Simulation summary

We ran DFT-r2SCAN on NaBaW2O6 (space group P4/mmm) and found that its shear modulus is 100 GPa and its Young's modulus is 260 GPa.
When rhombohedral sodium yttrium telluride (NaYTe2) (space group R-3m) is calculated with DFT-PBE, the density is 4.75 g/cm³, the energy above competing phases is -85 meV/atom and the cohesive energy is 3.87 eV/atom.
We ran rev-vdW-DF2 on orthorhombic GaAl2BN4 (space group Pmm2) and found that its calculated band gap is 1.93 eV.
We ran DFT-r2SCAN on ScPt (space group Pnma) and found that its density is 10.77 g/cm³, its cohesive energy is 6.16 eV/atom and its states at Fermi level is 0.56 per eV per atom.
We ran DFT-r2SCAN on WMoIrPt (space group Pmm2) (on the lattice of WMoIrCu) and found that its density of states within about 0.2 eV of the Fermi level is 0.453 states/eV per atom, its mean Fermi velocity is 5.907 10⁵ m/s, its Drude plasma energy (mean over directions) is 5.763 eV and its resistivity times mean free path, ρλ (mean over directions) is 9.614 10⁻¹⁶ Ω m².
We ran GLLB-SC on CdBeSSe (space group P3m1) and found that its hole mass (harmonic mean over directions) is 0.540 m_e.
We ran DFT-r2SCAN on rhombohedral ScTlPo2 (space group R-3m) and found that its volume is 34.1 Å³/atom.
When monoclinic lead tin molybdenum sulfide (PbSnMo2S6) (space group P2) is calculated with r2SCAN+rVV10, the volume is 21.3 Å³/atom.
When cubic titanium aluminum oxide (Ti3AlO) (space group Pm-3m) (NSP calculation) is calculated with DFT-r2SCAN, the energy of formation is -1.30 eV/atom.
We ran DFT-PBE on trigonal Cd-Mg-Bi compound CdMg2Bi2 (space group P-3m1) and found that its density of states within about 0.2 eV of the Fermi level is 0.302 states/eV per atom.
When trigonal potassium lanthanum iron oxide (KLa2FeO4) (space group P-3m1) is calculated with DFT-r2SCAN, the energy of formation is -2.66 eV/atom.
When monoclinic cesium copper cadmium telluride (CsCuCd3Te4) (space group Cm) is calculated with r2SCAN+rVV10, the net moment is 0.00 μB/atom.
We ran PET-OMAD-S (machine-learned potential) on tetragonal rubidium indium telluride (RbInTe2) (space group I4/mcm) and found that its bulk modulus is 14 GPa.
We ran DFT (LDA) on Sb2AlP3 (space group I-4m2) (remark: without LO-TO splitting) and found that its top optical phonon is 433 cm-1.
We ran DFT-r2SCAN on tetragonal potassium magnesium fluoride (K3MgF5) (space group P4/mmm) and found that its density is 2.77 g/cm³, its energy above competing phases is 5 meV/atom and its cohesive energy is 4.25 eV/atom.
When rhombohedral potassium indium fluoride (K3InF6) (space group R-3) is calculated with DFT-HSE06, the calculated band gap is 7.63 eV.
We ran DFT-r2SCAN on monoclinic cesium manganese iron antimonide (Cs3Mn4Fe2Sb6) (space group C2/m) and found that its energy of formation is -0.34 eV/atom.
We ran r2SCAN+rVV10 on cubic silver bismuth sulfide (space group Fd-3m) and found that its hole mass in the heaviest direction is 0.44 mₑ, its holes' distance to the next band at their edge is 0.00 eV, its electrons' least distance to the next band, among the states near their edge is 0.09 eV, its holes' least distance to the next band, among the states near their edge is 0.00 eV and its greatest mass of either carrier in any direction is 0.44 mₑ.
When Li2ZnSnS4 (Pc) is measured, the band gap is 2.87 eV (powder, diffuse reflectance). When wurtz-kesterite Li2ZnSnS4 is calculated with HSE06 with spin-orbit coupling, the calculated band gap is 3.35 eV.
We ran PET-OMAD-S (machine-learned potential) on tetragonal Ti-Ta-Al compound TiTaAl2 (space group P4/mmm) and found that its lowest optical phonon at the zone centre (negative if imaginary) is 134.9 cm⁻¹.
When orthorhombic sodium rhenium phosphide (Na2ReP2) (space group Ibam) is calculated with r2SCAN+rVV10, for the best-conducting or the mean polarisation, the energy of the lowest plasmon for the best-conducting or the mean polarisation is 6.65 eV.
We ran SevenNet-0 (machine-learned potential) on monoclinic Hf2NbGeO8 (space group C2/m) and found that its lowest optical phonon at the zone centre (negative if imaginary) is -160.2 cm⁻¹.
When orthorhombic ZrTeI (space group Pmn21) is calculated with r2SCAN+rVV10, the calculated band gap is 0.00 eV.
We ran DFT-PBE on the (11-20) surface of CuInSSe (space group R3m) (8.0 Å film) and found that its mean distance to the nearest neighbour is 2.373 Å, its distance between the film's outermost nuclei is 6.462 Å and its shortest distance between two atoms is 2.223 Å.
When cubic lithium barium hydride (space group Pm-3m) is calculated with DFT-r2SCAN, the shear modulus is 41.1 GPa and the Young's modulus is 91 GPa.
We ran DFT-r2SCAN on rhombohedral Zr2CN (space group R-3m) and found that its phonon-limited resistivity at 300 K along the best direction in r2SCAN is 12.58 μΩ cm, its ratio of the highest to the lowest resistivity by direction in r2SCAN is 1.04, its phonon-limited resistivity at 77 K by Ziman's formula is 0.80 μΩ cm, its rise of the phonon-limited resistivity with temperature at 300 K in r2SCAN is 0.48 % per K, its Drude lifetime of the electrons at 300 K in r2SCAN is 8.9 fs and its plasma energy in r2SCAN is 6.55 eV.
When hexagonal potassium lutetium mercury fluoride (KLuHgF6) (space group P-6) is calculated with DFT-r2SCAN, the density is 7.37 g/cm³, the energy above competing phases is 9 meV/atom and the cohesive energy is 4.36 eV/atom.
We ran r2SCAN+rVV10 on pyrite-type MgSe2 (space group Pa-3) and found that its static permittivity is 9.9.
We ran DFT-r2SCAN on monoclinic CsWO3(OH) (space group P21/c) and found that its net moment is 0.00 μB/atom.
When RbSbSe2 (space group P21/c) is calculated with r2SCAN+rVV10, the density is 4.62 g/cm³, the energy above competing phases is 22 meV/atom and the cohesive energy is 3.05 eV/atom.
When tetragonal magnesium zinc titanium oxide (MgZnTiO4) (space group P4322) is calculated with DFT-r2SCAN, the electronic permittivity by r2SCAN is 4.38.
When MoB (I41/amd) is measured, the density is 8.65 g/cm³ (α). When MoB (space group I41/amd) is calculated with DFT-r2SCAN, the density is 8.61 g/cm³, the energy above competing phases is -107 meV/atom, the cohesive energy is 6.44 eV/atom and the states at Fermi level is 0.31 per eV per atom.